Simulation summary

Cs3LaAc2O6 [C2/m]; r2SCAN; effective hole mass along a direction 9° from the a axis: 1.1 m_0; b-axis hole effective mass: 1.1 m_0; hole effective mass at 9° from the normal to the ab plane: 1.5 m_0
Ca2LuSbO6 [C2/m]; PBEsol+D3; formation enthalpy: -2.81 eV atom⁻¹
Nd4V5Si4O22 [P-1]; r2SCAN+U; oxygen 2p occupation number per atom: 5.0; normalized first moment of the occupied O 2p projected density of states about the VBM: -4.89 eV
CdS2O3·2H2O [P21/c]; r2SCAN+D4; V/N: 11.4 Å3/atom; vs experiment: volume 11.69 Å³/atom (293 K, diffraction)
K3Tl3SnBr8 [R-3m]; r2SCAN+rVV10; mean Bader atomic volume of potassium: 21.9 Å3; mean Bader atomic volume of thallium: 33.4 Å3; mean Bader atomic volume of tin: 23.9 Å3; mean Bader atomic volume of bromine: 42.3 Å3
MgCd3Te4 [P-43m], 2p3/2 core orbital of magnesium; HSE06; binding energy below the valence band edge: 49.56 eV
ZrTaC [R3m]; HSE06; lowest zone-centre optic mode frequency (negative when imaginary): 158.8 cm⁻¹
K2CaCdSb2 [P-4m2], ε = +2.4% along [100], all other strain components zero; HSE06; calculated Eg^dir: 1.185 eV; strain-induced change in total energy: 2.873 meV/atom; axial stress under uniaxial loading (tensile positive): 1.070 GPa